First-principles data

compound & symmetry & case & method & remark & average volume per atom [Å3/atom] & experiment \\
\hline
In$_3$Li & I4/mmm & - & AM05 & - & 22.7 & - \\
Cl$_4$GaTlZn & P2$_1$/m & - & r2SCAN+rVV10 & - & 26.6 & - \\
MgNiPtAl & F-43m & - & r²SCAN & - & 13.8 & - \\
B1 BaO & - & - & r2SCAN0 & - & 21.0 & - \\
PtS$_6$SnTi & R3 & - & rev-vdW-DF2 & - & 20.9 & - \\
Zr$_5$Ge$_{1.5}$Sb$_{1.5}$ & P6$_3$/mcm & random solid solution & r²SCAN & - & 21.2 & - \\
Mo$_2$Ni$_3$P$_3$W & Amm2 & - & BEEF-vdW & - & 12.4 & - \\
CHfZr & C2/m & - & r²SCAN & - & 17.0 & - \\
BaB2SnO6 & R-3 & -1.5% biaxial strain in the (0001) plane & r2SCAN+SOC & - & 12.8 & - \\
AgAl$_4$Ge$_3$La$_2$ & P-4m2 & - & r²SCAN & - & 20.8 & - \\
Zr2GeN & P63/mmc & - & r²SCAN & - & 15.9 & - \\
Cu$_3$Ir$_4$O$_{12}$ & Im-3 & - & r²SCAN & - & 10.5 & - \\
rock-salt CTi & - & - & DFT-LDA & - & 9.7 & volume = 10.13 Å³/atom (diffraction) \\
Au$_3$Pd$_4$Y$_2$ & C2/m & - & r²SCAN & - & 18.5 & - \\
KCuMg3V3O12 & C2/c & - & r2SCAN+U & - & 12.2 & - \\
ZnSi2Bi2 & P1 & - & r2SCAN+rVV10 & - & 25.1 & - \\
rock-salt OSr & - & - & GGA-PBEsol & - & 16.8 & volume = 17.18 Å³/atom (diffraction) \\
CaSeO3 & P21/c & - & r2SCANh & - & 14.1 & - \\
tungstenite (S$_2$W) & P6$_3$/mmc & under uniaxial strain of +3% in the [11-20] direction & GFN1-xTB (tight binding) & doubtful: it relaxed to a cell whose proportions differ from the given one's by over 8% & 17.4 & unstrained S2W (P63/mmc): volume = 17.68 Å³/atom (diffraction) \\
PdCu & R-3m & - & r²SCAN & - & 13.4 & PdCu (Pm-3m): volume = 13.34 Å³/atom (diffraction) \\
HfSSe$_3$Zr & Pm & - & SevenNet-0+D3(BJ) (machine-learned potential) & - & 23.5 & - \\
Ac2CuOsO8 & P-1 & - & r²SCAN & - & 13.9 & - \\
L12 AlPt$_3$ & - & - & GGA-PBEsol & - & 14.5 & - \\
In$_4$Sb & P-3m1 & - & GGA-PBEsol & - & 25.7 & - \\
GeO$_4$S & Pnma & - & HSE & - & 15.1 & - \\
AlAu$_2$BSe$_4$ & I-4 & - & GGA-PBEsol & - & 21.1 & - \\
Au$_2$CaInZn$_2$ & P-3m1 & - & r²SCAN & - & 20.0 & - \\
3R-NbS$_2$ & R3m & - & GFN1-xTB (tight binding) & doubtful: it relaxed to a cell whose proportions differ from the given one's by over 8% & 15.9 & - \\
L12 TiPd3 & Pm-3m & +2.4% biaxial strain in the (111) plane & optB88-vdW & - & 15.7 & unstrained TiPd3 (Pm-3m): volume = 13.94 Å³/atom (diffraction) \\
La6As5Te & C2/m & - & GGA-PBEsol & - & 29.2 & - \\
O$_{10}$Sn$_3$Sr$_4$ & I4/mmm & - & r²SCAN & - & 14.0 & - \\
CrLi$_8$O$_6$ & P6$_3$cm & - & r²SCAN & - & 9.2 & - \\